{"compound": "rhombohedral thallium rhodium oxide Tl₃RhO₆", "space_group": "R3̄", "method": "r²SCAN", "permittivity at 633 nm (ε1)": 10, "permittivity at 633 nm (ε2)": 6.4}
{"compound": "tetragonal La-Al compound LaAl", "space_group": "I4/mmm", "method": "rMGGAC", "calculated band gap [eV]": 0.00, "lab value": "LaAl (Cmcm): band gap = 0 eV (a metal, no gap)"}
{"compound": "tetragonal Ba-Rh-Ir-Sn compound BaRhIrSn₂", "space_group": "P4/nmm", "system": "neutral Sn(Rh), 30-atom supercell", "method": "optB88-vdW", "density of states within about 0.4 eV of the Fermi level [states/eV per atom]": 0.640}
{"compound": "cubic Ca₆Sn₂NSe", "space_group": "Fm3̄m", "method": "r2SCAN+rVV10", "formation energy [eV/atom]": -1.14}
{"compound": "monoclinic iridium pentafluoride", "space_group": "C2/c", "method": "r2SCAN+rVV10 and HSE06", "electronic permittivity": 3.06, "ionic permittivity": 1.02, "refractive index": 1.75, "birefringence": 0.200, "reflectance below the gap": 0.074, "electronic polarisability [Å³ per formula unit]": 7.34}
{"compound": "orthorhombic Bi₂OSe₂", "space_group": "Cmc2₁", "system": "mobile holes (h⁺)", "method": "r2SCAN with spin–orbit coupling", "remark": "The undoped crystal's own electrons and holes change the coefficient by 10 μV/K or more up to 10¹⁸ per cm³ at 600 K and up to 10¹⁹ at 900 K, and the second set's often at heavier doping and lower temperature too. Those values, of which some even have their sign reversed, hang on the gap, and on giving electrons and holes the same relaxation time. r2SCAN usually makes a gap too narrow. HSE06 gives these bands a gap of 0.79 eV", "Seebeck coefficient at 300 K (doping 1e+18 per cm³) [μV/K]": 477, "Seebeck coefficient at 300 K (doping 1e+19 per cm³) [μV/K]": 285, "Seebeck coefficient at 300 K (doping 1e+20 per cm³) [μV/K]": 124, "Seebeck coefficient at 300 K (doping 1e+21 per cm³) [μV/K]": 49}
{"compound": "Dy2O3", "space_group": "R-3c", "method": "r²SCAN", "electron density of states mass [m_e]": 0.47, "effective density of conduction states at 300 K [per cm³]": 8.2e+18, "distance to the next conduction band [eV]": 1.52}
{"compound": "rhombohedral barium lanthanum yttrium oxide Ba₃La₃YO₉", "space_group": "R3", "method": "r2SCAN+D3(BJ)", "remark": "doubtful: it includes the strain energy of another functional's geometry", "energy of mixing from Ba3Y4O9 and Ba3La4O9 in the R3 structure [meV/atom]": 18.35}
{"compound": "hexagonal ordered SrAuSb₀.₅As₀.₅", "space_group": "P6̄m2", "method": "r2SCAN+rVV10", "interband ε2 (0.5 eV)": 5.2, "interband ε2 (0.75 eV)": 8.9, "interband ε2 (1 eV)": 7.7, "interband ε2 (1.25 eV)": 6.1, "interband ε2 (1.5 eV)": 5.6, "interband ε2 (2 eV)": 17}
{"compound": "triclinic C₁₆H₁₆Cl₂N₄O₆", "space_group": "P1̄", "method": "r2SCAN+rVV10 shifted to the HSE06 gap", "refractive index at long wavelengths": 1.77, "electronic permittivity": 3.12, "refractive index at 589 nm": 1.83, "birefringence at long wavelengths": 0.380, "birefringence at 589 nm": 0.440, "Abbe number": 17}
{"compound": "monoclinic cesium bismuth beryllium sulfide CsBiBeS₃", "space_group": "P2₁/m", "method": "r2SCAN+rVV10", "distance to the next valence band [eV]": 0.07}
{"compound": "monoclinic Gd(OH)₂Cl", "space_group": "P2₁/m", "method": "an estimate of Ce³⁺'s light (PBEsol ΔSCF and a learned potential's force constants)", "estimated Stokes shift of Ce³⁺ [eV]": 0.70, "estimated width of each of Ce³⁺'s two emission bands at 300 K [meV]": 334}
{"compound": "tetragonal ordered Cs₀.₅Rb₀.₅HCl₂ (100) surface", "space_group": "I422", "system": "slab thickness = 7.2 Å", "method": "HSE06", "surface energy [J/m2]": 0.06}
{"compound": "Bi2CrSe4Cl", "space_group": "C2/m", "method": "HSE06", "calculated band gap [eV]": 1.50}
{"compound": "tetragonal Ir-Ni-Sn compound IrNiSn₄ (101) surface", "space_group": "P4/mmm", "system": "slab thickness = 7.2 Å", "method": "r²SCAN", "remark": "doubtful", "density of states within about 0.2 eV of the Fermi level [states/eV per atom]": 0.369}
{"compound": "trigonal europium gallium tin hydride EuGaSnH", "space_group": "P3m1", "method": "r²SCAN", "states at Fermi level with spin-orbit coupling [per eV per atom]": 0.04}